First-principles data

r2SCAN meta-GGA run on Au3Si (Pmmn, No. 59) finished: density = 14.6 g/cm³
HSE06 hybrid DFT run on Nb5CoRu5Pt (Imm2, No. 44) finished: density of states within about 0.4 eV of the Fermi level = 0.503 states/eV per atom
r2SCAN meta-GGA run on KNaSi2O5 (P21/c), at 300 K finished: median free path (heat carriers) = 9.6 nm, median speed (heat carriers) = 2.7 km/s, median lifetime (heat carriers) = 4.1 ps
r²SCAN+rVV10 run on CrTe5 (P2/m, No. 10) finished: density = 6.54 g/cm³
r2SCAN meta-GGA run on NaLaTi2O6 (sodium lanthanum titanate) (Pmn21, No. 31) finished: energy above competing phases = 23 meV/atom
rev-vdW-DF2 run on Sn(OH)I (P21/m, No. 11) finished: volume = 22.6 Å³ per atom
r2SCAN meta-GGA run on TiAl2 (Cmmm) finished: lattice constant a = 3.914 Å, lattice constant b = 12.08 Å, lattice constant c = 3.990 Å, density = 3.587 g/cm³, mean distance to the nearest neighbour = 2.720 Å, shortest distance from Al to its first shell of neighbours = 2.708 Å [experiment: a = 3.959, b = 12.094, c = 4.032 Å (diffraction, on the paper's own axes); TiAl2 (I41/amd): density = 3.512 g/cm³ (X-ray density)]
r²SCAN+U+rVV10 run on Fr2WBr6 (Fm-3m, No. 225) finished: sizes of spin moments (with spin-orbit coupling, W) = 1.38 μB
r²SCAN+rVV10 run on LiTlBr4 (I-4, No. 82) finished: shear modulus = 5.4 GPa, Young's modulus = 14.0 GPa, Poisson ratio = 0.30, density = 4.69 g/cm³, hydrostatic bulk modulus = 11.6 GPa, universal anisotropy index = 1.7
HSE06 hybrid DFT run on Hf4SiC2 (Cmcm, No. 63) finished: density of states within about 0.4 eV of the Fermi level = 0.295 states/eV per atom
r²SCAN+U+rVV10 run on CaCuCl4 (P21/c, No. 14) finished: mean Bader basin volume (Ca) = 13.3 Å³, mean Bader basin volume (Cu) = 11.2 Å³, mean Bader basin volume (Cl) = 29.9 Å³
r²SCAN+SOC run on MgGaRhO4 (Imma, No. 74) (remark: The undoped crystal's own electrons and holes change the coefficient by 10 μV/K or more up to 10¹⁸ per cm³ at 900 K, and the second set's often at heavier doping and lower temperature too. Those values hang on the gap, and on giving electrons and holes the same relaxation time. r2SCAN usually makes a gap too narrow. HSE06 gives these bands a gap of 2.60 eV) finished: undoped Seebeck coefficient (a, 600 K) = -623 μV/K, undoped Seebeck coefficient (a, 900 K) = -487 μV/K, undoped Seebeck coefficient (b, 600 K) = -547 μV/K, undoped Seebeck coefficient (b, 900 K) = -416 μV/K, undoped Seebeck coefficient (c, 600 K) = -491 μV/K, undoped Seebeck coefficient (c, 900 K) = -367 μV/K
r2SCAN meta-GGA run on Sr2Au (Cmc21, No. 36) finished: energy above hull = 21 meV/atom, cohesive energy = 2.91 eV/atom, density = 5.50 g/cm³, formation energy with spin-orbit coupling = -0.570 eV/atom
r2SCAN meta-GGA run on Ni6AlGe (P4/mmm, No. 123) finished: bulk modulus = 210 GPa
r2SCAN meta-GGA run on Pd8BBi2 (C2/m) finished: electrons per atom (filled shells, Bi 6p) = 3.1, band centre from the Fermi level (filled shells, Bi 6p) = -3.89 eV
r2SCAN meta-GGA run on Y2Ni4Sn3 (Cmce) finished: states at the Fermi level = 0.49 per eV per atom